First-principles data

With r2SCAN, we obtain for Mg₂VF₆ [P4₂/mnm] (remark: the magnetic order is undecided) a largest atomic magnetic moment of 2.26 Bohr magnetons, a magnetization of 0.34 T and an E(lowest non-FM order) − E(FM) of 0.0 meV per magnetic atom.
Calculations on LiBiTe₂ [R-3m] with HSE06 yield a calculated smallest direct gap of 1.60 eV.
With PBE+D3(BJ), we obtain for a freestanding sheet of tungsten disulphide (WS₂) [P6₃/mmc] (2 layers thick) a cleavage energy E_cl of 0.57 J m⁻².
Calculations on T2-MgAl₂C₂ [P-3m1] (under uniaxial strain of +2% in the [11-20] direction, other dimensions fixed) with PBE yield an effective mass of electrons of 0.37 m₀.
Calculations on vanadium aluminum carbide MAX phase [P6₃/mmc] with PBE yield a formation energy of -0.54 eV atom⁻¹. Experiment gives it a formation enthalpy of -188.3 kJ/mol (298 K, from measured equilibrium temperature).
Calculations on Al₃BN₄ [Cm] with PBE yield a mean atomic volume of 9.5 Å³ per atom.
Calculations on Y4Ge3 [I-43d] with r2SCAN yield a theoretical density of 5.50 g/cc, a ΔE vs. competing phases of -33 meV/atom, a cohesive energy of 5.03 eV atom⁻¹ and a density of states at the Fermi level of 0.05 per eV per atom.
Calculations on titanium trialuminide (TiAl₃) [C2/m] with PBE yield a unit-cell edge length a of 5.510 Å, a b-axis lattice constant of 5.511 Å and a c of 8.785 Å.
Calculations on NbRuRhAl [P4mm] with LDA (remark: doubtful: it includes the strain energy of another functional's geometry) yield a formation energy of -0.62 eV atom⁻¹.
Calculations on a freestanding sheet of Sb₄S₃Te₃ with PBE (remark: doubtful) yield an E_vac − E_VBM of 5.03 eV.
With r2SCAN+rVV10, we obtain for Si₂O₃ClF [P1] a formation energy of -2.81 eV atom⁻¹.
With r2SCAN+rVV10, we obtain for Li₂TaNbO₆ [R3] a highest Γ-point phonon frequency without LO–TO splitting of 905 cm⁻¹, a dominant Raman peak position (120–400 cm⁻¹ window) of 234 cm⁻¹, an absolute Raman efficiency of the dominant line in the 120–400 cm⁻¹ window of 645.5 10⁻⁹ per cm and steradian, a combined scattering efficiency of all Raman peaks from 120 to 400 cm⁻¹ (longitudinal optical phonons omitted) of 2284.6 10⁻⁹ per cm and steradian and an area of the most intense Raman band in the 120–400 cm⁻¹ range as a percentage of the full-spectrum area of 17 %.
With r2SCAN, we obtain for δ-aluminium oxyhydroxide [Pmn2₁] a maximum longitudinal piezoelectric stress coefficient of 2.11 C/m², a largest d_33 over all crystal orientations of 5.3 pC/N, a maximum longitudinal piezoelectric voltage coefficient of 46.6 mV m/N, a highest piezoelectric charge constant in shear of 4.8 pC/N, a piezoelectric d coefficient for hydrostatic loading of 6.9 pC/N and a maximum electromechanical coupling coefficient k_t² of 9.9 %.
With r2SCAN, we obtain for copper(III) fluoride (CuF₃) [Pm-3m] a theoretical density of 3.88 g/cc and a cohesive energy of 3.25 eV atom⁻¹.
With PET-OMAD-S (machine-learned potential), we obtain for CsCl-type ruthenium monosilicide [Pm-3m] a mean atomic volume of 12.3 Å³ per atom.
With r2SCAN, we obtain for CeNi₄B [P6/mmm] a theoretical density of 8.64 g/cc, a cohesive energy of 5.22 eV atom⁻¹ and a density of states at the Fermi level of 0.78 per eV per atom.
With r2SCAN, we obtain for K₃YIr₂O₉ [P-6m2] a largest atomic magnetic moment of 0.94 Bohr magnetons, a magnetization of 0.00 T and an E(lowest non-FM order) − E(FM) of -191 meV per magnetic atom.
Calculations on rutile-type iridium dioxide ((001) plane strained biaxially by +1.2%) with PBEsol yield a ρ(300 K) of 8.6 μΩ cm. Experiment gives unstrained IrO2 (P42/mnm) a resistivity of 30 μΩ cm (295 K).
Calculations on HfZrGe₂O₈ [I-4m2] with SevenNet-l3i5 (machine-learned potential) yield a frequency of the lowest Γ-point optical mode (negative values denote imaginary frequencies) of 123.3 cm⁻¹.
With r2SCAN+rVV10, we obtain for RuPo₂ [Pa-3] a magnetic moment of 0.00 μB/atom.
With r2SCAN+rVV10, we obtain for TlInPo2 [I4/mcm] a theoretical density of 8.87 g/cc and a cohesive energy of 2.81 eV atom⁻¹.
Calculations on Sn2SiGeO8 [Cmmm] with rigid-ion Morse (force field) yield a frequency of the lowest Γ-point optical mode (negative values denote imaginary frequencies) of 54.15 cm⁻¹.
With r2SCAN+U, we obtain for LaCoO3 [P-1] a formation energy of -2.55 eV atom⁻¹. Measurements on LaCoO3 (R-3c) find a formation enthalpy of -1232 kJ/mol (powder, 298.15 K, acid solution calorimetry).
With r2SCAN+rVV10, we obtain for Ca₄BiBr₅ [Cmmm] a magnetic moment of 0.00 μB/atom.